{"compound": "Ir(111) on KBr(001) (rock salt structure)", "method": "r²SCAN+rVV10", "remark": "this method failed a lab check: a work of adhesion's change between two substrates", "work of separation W_sep [J m-2]": 0.52, "adhesion energy W_ad (capped at twice the metal's surface energy) [J m-2]": 0.52, "angle of contact [deg]": 145}
{"compound": "CCo2V4", "space_group": "Fd-3m", "method": "r²SCAN", "magnetic moment per atom [Bohr magnetons per atom]": 0.55}
{"compound": "La2AcSb3", "space_group": "Immm", "method": "HSE06", "calculated E_g [eV]": 0.00}
{"compound": "LaFe2B2", "space_group": "I4/mmm", "method": "r²SCAN", "real part of the dielectric constant at a wavelength of 633 nm": 4.5, "ε_2 at 633 nm": 14}
{"compound": "F4MgSr", "space_group": "Cmc21", "system": "fluorine self-interstitial (F(i))", "method": "r²SCAN with HSE06 band edges", "luminescence band width at room temperature for capture of an electron by the defect with charge 0 [eV]": 1.00}
{"compound": "La2O7Zr2", "space_group": "Cmc21", "measured": "La2O7Zr2 (Fd-3m): density = 6.05 g/cm³", "method": "r²SCAN", "E_above_hull [meV atom⁻¹]": 70, "cohesion energy [eV atom⁻¹]": 7.29, "volumetric mass density [g/cm³]": 5.83}
{"compound": "CoNb2W", "space_group": "R-3m", "method": "PET-OMat-S (machine-learned potential)", "E_form [eV atom⁻¹]": 0.31}
{"compound": "Au2C3Ti5", "space_group": "R-3m", "method": "r²SCAN", "real part of the dielectric constant at a wavelength of 633 nm": 3.5, "ε_2 at 633 nm": 16}
{"compound": "antifluorite Li2O", "system": "+1.5% uniaxial deformation along [001]", "measured": "unstrained Li2O (Fm-3m): volume = 8.18 Å³/atom (diffraction)", "method": "PBEsol", "mean atomic volume [Å³ per atom]": 8.1}
{"compound": "Sr2YCu2CoO7", "space_group": "Ima2", "method": "r²SCAN+U", "spontaneous polarization [μC/cm2]": 20.5, "ferroelectric switching barrier (upper bound) [meV atom⁻¹]": 40.1}
{"compound": "AsTl", "space_group": "P-1", "method": "r²SCAN+rVV10", "volumetric mass density [g/cm³]": 8.51, "cohesion energy [eV atom⁻¹]": 2.71, "density of states at the Fermi level [per eV per atom]": 0.315}
{"compound": "CoNiSi4", "space_group": "R-3m", "method": "r²SCAN", "shear modulus [GPa]": 87.7, "Young's modulus E [GPa]": 228, "Poisson ratio": 0.30, "volumetric mass density [g/cm³]": 5.03, "K [GPa]": 188, "Ranganathan–Ostoja-Starzewski anisotropy index": 0.67}